Simulation summary

cubic ordered AlW0.5Mo0.5 (space group Fm-3m, No. 225) was studied in optB86b-vdW (remark: without LO-TO splitting), where its top optical phonon equals 317 cm-1.
orthorhombic AgNb5 (space group Cmmm, No. 65) (under uniaxial strain of -1.5% in the [100] direction) was studied in r²SCAN (remark: without LO-TO splitting), where its top optical phonon equals 230 cm-1.
tetragonal MoTa2O6 (space group P42/mnm, No. 136) was studied in r²SCAN (remark: without LO-TO splitting), where its top optical phonon equals 847 cm-1.
sulvanite-type VCu3Te4 (space group P-43m, No. 215) was studied in r²SCAN (remark: without LO-TO splitting), where its top optical phonon equals 291 cm-1.
orthorhombic GePb3C3Sn (space group Pmm2, No. 25) was studied in r2SCAN+rVV10 (remark: without LO-TO splitting), where its top optical phonon equals 519 cm-1.
Within r2SCAN+rVV10, monoclinic TeO3 (space group C2/m, No. 12) (remark: without LO-TO splitting) is found to have a top optical phonon of 694 cm-1.
cubic MgNiAs (space group F-43m, No. 216) was studied in r²SCAN (remark: without LO-TO splitting), where its top optical phonon equals 288 cm-1.
Within r2SCAN+D3(BJ), ZrSHCl (space group R3m) (-2.4% uniaxial strain along [1-100]) (remark: without LO-TO splitting) is found to have a top optical phonon of 1437 cm-1.
Within GGA-PBEsol, tetragonal GaAuMg2Se4 (space group I-42m, No. 121) (under 2 GPa pressure) (remark: without LO-TO splitting) is found to have a top optical phonon of 298 cm-1.
Within r2SCAN+U, monoclinic BaCrP2O8 (space group C2/m, No. 12) (remark: without LO-TO splitting) is found to have a top optical phonon of 1154 cm-1.
monoclinic BaTe3O8 (space group C2/c, No. 15) was studied in r²SCAN (remark: without LO-TO splitting), where its top optical phonon equals 758 cm-1.
Within r²SCAN, CsMgPO4·6H2O (space group F-43m) (remark: has imaginary modes; without LO-TO splitting) is found to have a top optical phonon of 3329 cm-1.
Within GGA-PBEsol, orthorhombic Sn4Ag (space group Ccce, No. 68) (remark: without LO-TO splitting) is found to have a top optical phonon of 149 cm-1.
Within GGA-PBEsol, CrB-type CaSi (under uniaxial strain of -2% in the [100] direction) (remark: without LO-TO splitting) is found to have a top optical phonon of 381 cm-1. When CaSi (Cmcm) is measured, the highest zone-centre phonon is 355.9 cm⁻¹ (film, micro-Raman at room temperature).
rhombohedral Ga2In2ScN5 (space group R3m, No. 160) was studied in GGA-PBEsol (remark: without LO-TO splitting), where its top optical phonon equals 684 cm-1.
Within CHGNet 0.3.0 (machine-learned potential), orthorhombic CoCa2O3 (space group Immm, No. 71) (remark: without LO-TO splitting) is found to have a top optical phonon of 535 cm-1.